r2SCAN run on ordered Cd0.5Mg0.5S0.5Te0.5 [Pmm2], -1.5% (100) biaxial strain finished: static εr = 8.5
r²SCAN+U and PBEsol+U run on FeCo3Sr6O12 [C2] finished: static εr = 17.5
PBEsol run on SnThLi2Se4 [P2/m], -2% (001) biaxial strain (remark: doubtful) finished: static εr = 31.3
r2SCAN run on CuLaS2 [P21/c] finished: static εr = 18.5
r²SCAN and HSE06 run on Gd3AuO6 [P-1] finished: static εr = 16.3
PBEsol run on HgZnMgO3 [P2/m], uniaxially strained by +1% along [001] (remark: doubtful) finished: static εr = 15.4
r²SCAN+U+rVV10 and HSE06 run on saltonseaite (MnNaK3Cl6) finished: static εr = 5.7
r²SCAN+rVV10 and HSE06 run on GdSI [Pmmn] finished: static εr = 9.1
r2SCAN run on RuBaO5 [R-3c] finished: static εr = 10.4
r²SCAN and HSE06 run on GdLiO2 [Pnma] finished: static εr = 15.9
r2SCAN run on Ga2InYN4 [I-4], -3.6% (001) biaxial strain finished: static εr = 11.5
r²SCAN and r²SCAN+rVV10 run on silicon monotelluride (SiTe) [Cm] finished: static εr = 12.5
r2SCAN run on Li3BrICl [Cc], -1.5% (100) biaxial strain finished: static εr = 4.8
r2SCAN run on half-Heusler BiPdSc [F-43m] finished: static εr = 25.4
r2SCAN run on BaSiN2 [Cmce] finished: static εr = 15.2
r²SCAN+U and HSE06 run on Fe4NiMgO8 [C2/m] finished: static εr = 13.3
r²SCAN and r²SCAN+rVV10 run on ordered AgIn0.5Ga0.5Se2 [I-4] finished: static εr = 10.9
r²SCAN+rVV10 and PBEsol+U run on Ga2Mn2S5 [P-3m1] finished: static εr = 11.9
r²SCAN and r²SCAN+rVV10 run on rocksalt barium selenide [Fm-3m] finished: static εr = 11.9; vs lab value: static permittivity 10.7
r²SCAN and r²SCAN+rVV10 run on Bi2Sr5O2 [P4/mmm] finished: static εr = 18.2
PBEsol run on KPN2 [Fd-3m] finished: static εr = 15.9
r2SCAN run on BaBO3 [P1] finished: static εr = 8.2
r2SCAN run on Cu2Ga2Te3S [C2] finished: static εr = 13.1
r²SCAN+D4 run on ordered K0.75Rb0.25Br [Cmmm] finished: static εr = 4.8